Computed values

Formula & Space group & Case & Method & Remark & Result & measured \\
\hline
Ta$_{6}$MoOs & I4/mmm, #139 & - & r2SCAN & - & nearest neighbours (Ta–Mo) 2.77 Å; nearest neighbours (Ta–Os) 2.77 Å; nearest neighbours (Ta–Ta) 2.85 Å & - \\
CuSb$_{2}$Xe$_{4}$F$_{20}$ & I$\bar{4}$, #82 & - & r2SCAN+rVV10 & - & bulk modulus 17 GPa & - \\
C4H10N4S2 & P21/c & - & HSE06 & - & theoretical band gap 5.7 eV & - \\
Cu$_{2}$HgSnS$_{4}$ & Pmn2$_{1}$, #31 & - & HSE06 + SOC & - & undoped conductivity over relaxation time (600 K) 0.0032 ×10¹⁸ per Ω m s; undoped conductivity over relaxation time (900 K) 0.065 ×10¹⁸ per Ω m s & - \\
Sc$_{6}$RuIn$_{2}$ & P$\bar{6}$2m, #189 & - & r2SCAN & - & electrons per atom (filled shells, Sc 3d) 1.7; band centre from the Fermi level (filled shells, Sc 3d) -1.37 eV; electrons per atom (filled shells, Ru 4d) 7.6; band centre from the Fermi level (filled shells, Ru 4d) -2.27 eV; electrons per atom (filled shells, In 5s) 1.3; band centre from the Fermi level (filled shells, In 5s) -5.69 eV & - \\
BaMgZn$_{2}$ & Amm2, #38 & - & PBEsol & - & lowest optical phonon at the zone centre (negative if imaginary) 68.24 cm⁻¹ & - \\
FeC$_{6}$N$_{2}$H$_{4}$Br$_{2}$ & Pmc2$_{1}$, #26 & - & r2SCAN+rVV10 & - & mean spins with what they induce (Fe) 4 μB & - \\
tungstenite (WS$_{2}$) & P6$_{3}$/mmc, #194 & Cl-on-S substitution neighboring a Re-on-W substitution ($\mathrm{Cl_{S}}$–$\mathrm{Re_{W}}$) & HSE06 & the donor level of Re_W is probably too deep & binding energy (positive if they attract) (Fermi level at the valence band's top) -0.66 eV; binding energy (positive if they attract) (Fermi level at the conduction band's bottom) 0.98 eV; binding energy (positive if they attract) (between neutral defects) 1.01 eV & - \\
Na2MgSi5O12 & P2/c & - & r2SCAN & - & elastic constant (C11) 271 GPa; elastic constant (C12) 66.9 GPa; elastic constant (C13) 64.4 GPa; elastic constant (C22) 222 GPa; elastic constant (C23) 85.4 GPa; elastic constant (C33) 260 GPa & - \\
Nb$_{6}$WPt & I4/mmm, #139 & - & r2SCAN & - & density of states within about 0.4 eV of the Fermi level 0.751 states/eV per atom & - \\
FH₃O₄PRb & Pna2₁ & - & r2SCAN & - & bulk over shear modulus 3.39; longitudinal sound speed 3.68 km/s; transverse sound speed 1.69 km/s; mean sound speed 1.91 km/s; Debye temperature 245 K; minimum lattice thermal conductivity 0.73 W/(m K) & - \\
YNiB$_{4}$ & Pbam, #55 & - & r2SCAN & - & resistivity times mean free path along worst axis 35.6 ×10⁻¹⁶ Ω m² & - \\
inverse spinel MgFe$_{2}$O$_{4}$ & Imma, #74 & - & PBEsol & - & longitudinal speed of sound in a polycrystal 7.421 km/s; transverse speed of sound in a polycrystal 3.869 km/s; elastic Debye temperature 595.7 K & - \\
EuPO4 & P21/c & - & rVV10 & - & lattice constant a 6.451 Å; lattice constant b 6.971 Å; lattice constant c 8.144 Å; cell angle β 126.56 degrees & b = 6.862 Å (diffraction, on the paper's own axes) \\
Na$_{3}$BO$_{3}$ & P6$_{3}$/m, #176 & - & r2SCAN & - & shear modulus 29 GPa; Young's modulus 75 GPa & - \\
Rb2Ti6O13 & C2/m & - & r2SCAN shifted to the HSE06 gap & - & refractive index at long wavelengths 2.11; electronic permittivity 4.45; refractive index at 589 nm 2.18; birefringence at long wavelengths 0.098; birefringence at 589 nm 0.109; Abbe number 23 & - \\
(NH$_{4}$)$_{2}$Rb$_{3}$Al$_{4}$TaF$_{22}$ & P1, #1 & start: r²SCAN & derived from DFT (r2SCAN) & - & band gap of the r2SCAN run from which G0W0 starts 4.98 eV & - \\
HfO(NO$_{3}$)$_{2}$ & P2$_{1}$, #4 & - & r2SCAN+rVV10 & - & formation energy -1.3 eV/atom & - \\
RbSmP$_{4}$O$_{12}$ & C2/c, #15 & - & r2SCAN & - & bulk modulus 35 GPa & - \\
Mg2MoO4 & P4122 & - & r2SCAN+U & - & energy above hull 30 meV/atom; density 4.39 g/cm³ & - \\
MnO(SO4) & C2/c & - & r2SCAN+U & - & mean field temperature 295 K; Curie Weiss temperature -313 K; magnon bandwidth 49 meV; fastest magnon speed 24 km/s; slowest magnon speed 1.7 km/s & - \\
YTaGe & I4/mmm & - & r2SCAN & metallic, and in good metals electrons carry most of the heat & bulk over shear modulus 1.87; longitudinal sound speed 4.53 km/s; transverse sound speed 2.53 km/s; mean sound speed 2.82 km/s; Debye temperature 303 K; minimum lattice thermal conductivity 0.70 W/(m K) & - \\
monocelsian (BaAl$_{2}$Si$_{2}$O$_{8}$) & - & - & r2SCAN & - & rms displacement at 298 K (Ba, a) 0.103 Å; rms displacement at 298 K (Ba, b) 0.109 Å; rms displacement at 298 K (Ba, c) 0.088 Å; rms displacement at 298 K (Al, a) 0.075 Å; rms displacement at 298 K (Al, b) 0.077 Å; rms displacement at 298 K (Al, c) 0.076 Å & - \\
YBi$_{3}$Ti$_{3}$O$_{12}$ & Pc, #7 & - & r2SCAN & - & nearest neighbours (Ti–O) 1.72 Å; nearest neighbours (Bi–O) 2.20 Å; nearest neighbours (Y–O) 2.28 Å & - \\